First-principles data

Within r²SCAN, CuAlP4 [P41] is found to have a formation energy of -0.34 eV per atom.
Within r2SCAN+rVV10, LuRuH [P4/mmm] is found to have a formation energy of -0.54 eV per atom.
Within PBEsol, cubic Laves phase HfZn2 is found to have a formation energy of -0.24 eV per atom.
Cu2GeSe3 [C2] was studied in r²SCAN, where its formation energy equals -0.25 eV per atom. Experiment gives Cu2GeSe3 (Cc) a formation enthalpy of -0.3004 eV/atom (powder, 298 K, EMF with a solid Cu+ electrolyte).
Within PBEsol, KNaTe [P4/nmm] is found to have a formation energy of -0.98 eV per atom.
TlAsO3 [R-3] was studied in r²SCAN, where its formation energy equals -1.25 eV per atom.
Within PBEsol, AgBaAs [P-6m2] is found to have a formation energy of -0.79 eV per atom.
Within r²SCAN, KMnNi2P2 [P-3m1] is found to have a formation energy of -0.57 eV per atom.
Li2Te [P-43m] was studied in HSE06, where its formation energy equals -1.10 eV per atom. In experiments on Li2Te (Fm-3m), the formation enthalpy is -85 kcal/mol (298 K).
Within r²SCAN, NaReO4 [I-42m] is found to have a formation energy of -1.91 eV per atom. Measurements on NaReO4 (I41/a) find a formation enthalpy of -249.4 kcal/mol (298 K).
Within r2SCAN+D4, BiTe [P-3m1] is found to have a formation energy of -0.23 eV per atom. As measured, it has a formation enthalpy of -34 kJ/mol (298 K, EMF of concentration cells).
ordered Sc0.5Ga0.5N [P3m1] was studied in revTPSS, where its formation energy equals -0.99 eV per atom.
Within r2SCAN+rVV10, KNa2AlF6 [Fm-3m] is found to have a formation energy of -3.25 eV per atom.
InAl2PAs2 [I-4m2] was studied in PET-OMAD-S (machine-learned potential), where its formation energy equals -0.37 eV per atom.
Within r²SCAN, MnVO3(AsO4) [P1] is found to have a formation energy of -1.87 eV per atom.
Zr2TlPbN [P3m1] was studied in r²SCAN, where its formation energy equals -0.75 eV per atom.